Task: estimate the DFT-LDA result for Al2ScPd2 (No. 12).
Answer: formation enthalpy -0.83 eV atom⁻¹

Task: estimate the optB86b-vdW result for Sc2Co (No. 140).
Answer: formation enthalpy -0.28 eV atom⁻¹
In experiments on it, the formation enthalpy is -80.09 kJ/mol, or -0.2767 eV/atom (powder, direct synthesis calorimetry).

Task: estimate the r²SCAN result for V12CrAl3 (Pmmm).
Answer: formation enthalpy -0.13 eV atom⁻¹

Q: What does r²SCAN give for TbNiC2 (No. 38)?
A: The formation enthalpy is -0.45 eV atom⁻¹.

Task: estimate the r²SCAN result for TaWRuNi5 (No. 38).
Answer: formation enthalpy -0.18 eV atom⁻¹

Q: What does r²SCAN give for Li2EuSiO4 (I-42m)?
A: The formation enthalpy is -2.86 eV atom⁻¹.

Task: estimate the r²SCAN result for VFe3Ni12 (P4/mmm).
Answer: formation enthalpy -0.14 eV atom⁻¹

Q: What does MACE-MPA-0 (machine-learned potential) give for CrRuIr2 (No. 123)?
A: The formation enthalpy is -0.15 eV atom⁻¹.

Task: estimate the r²SCAN result for NiSi3 (No. 11).
Answer: formation enthalpy -0.14 eV atom⁻¹

Q: What does r²SCAN give for Y4PtAl (No. 216)?
A: The formation enthalpy is -0.68 eV atom⁻¹.

Task: estimate the r²SCAN result for Ce3Pt3InSn2 (Amm2).
Answer: formation enthalpy -1.11 eV atom⁻¹

Q: What does r2SCAN+rVV10 give for Mg2GaAlAs2Te2 (Pm)?
A: The formation enthalpy is -0.67 eV atom⁻¹.

Task: estimate the r2SCAN+U result for BaNiCo2F8 (No. 2).
Answer: formation enthalpy -2.71 eV atom⁻¹

Task: estimate the SevenNet-0 (machine-learned potential) result for Na3HF2 (No. 71).
Answer: formation enthalpy -1.84 eV atom⁻¹

Task: estimate the r²SCAN result for Mn4FeGa (No. 12).
Answer: formation enthalpy -0.11 eV atom⁻¹

Task: estimate the r²SCAN result for Ba3GaO5 (No. 140).
Answer: formation enthalpy -2.50 eV atom⁻¹

Q: What does r²SCAN give for Sc5Ir4Si10 (No. 127)?
A: The formation enthalpy is -0.90 eV atom⁻¹.

Q: What does AM05 give for Sr2TiBiSe6 (No. 148) (remark: doubtful: it includes the strain energy of another functional's geometry)?
A: The formation enthalpy is -1.16 eV atom⁻¹.

Task: estimate the r²SCAN result for Y4Mg3Ga (No. 123).
Answer: formation enthalpy -0.25 eV atom⁻¹

Task: estimate the r²SCAN result for Ir2B (No. 194).
Answer: formation enthalpy -0.15 eV atom⁻¹

Task: estimate the r2SCAN+U result for CaV3(P2O7)2 (No. 14).
Answer: formation enthalpy -2.64 eV atom⁻¹

Task: estimate the DFT-LDA result for Mn3SiGe (No. 166) (remark: doubtful: it includes the strain energy of another functional's geometry).
Answer: formation enthalpy -0.02 eV atom⁻¹

Q: What does r2SCAN+rVV10 give for Tl(NH3)2F (C2/c)?
A: The formation enthalpy is -0.64 eV atom⁻¹.

Task: estimate the GGA-PBEsol result for ZrRu3Ge2Si2 (Pm).
Answer: formation enthalpy -0.38 eV atom⁻¹

Task: estimate the HSE result for tantalum(V) chloride (No. 12).
Answer: formation enthalpy -1.47 eV atom⁻¹
Measurements on TaCl5 (C2/m) find a formation enthalpy of -859 kJ/mol (monoclinic, 298 K).

Task: estimate the GGA-PBEsol result for Cr3Al (No. 223).
Answer: formation enthalpy -0.08 eV atom⁻¹

Q: What does r2SCAN+rVV10 give for HfZrGeO6 (No. 156) (remark: doubtful: it includes the strain energy of another functional's geometry)?
A: The formation enthalpy is -2.94 eV atom⁻¹.

Q: What does r²SCAN give for LaCu4Si3 (No. 123)?
A: The formation enthalpy is -0.36 eV atom⁻¹.

Q: What does r²SCAN give for Co4Pd5Ni (No. 10) (remark: doubtful: it includes the strain energy of another functional's geometry)?
A: The formation enthalpy is 0.05 eV atom⁻¹.

Task: estimate the r²SCAN result for Ti3Rh5 (No. 55).
Answer: formation enthalpy -0.84 eV atom⁻¹

Task: estimate the HSE result for VCrN (No. 162).
Answer: formation enthalpy -0.33 eV atom⁻¹

Q: What does HSE give for YInGaAlN4 (No. 6) (remark: doubtful: it includes the strain energy of another functional's geometry)?
A: The formation enthalpy is -0.83 eV atom⁻¹.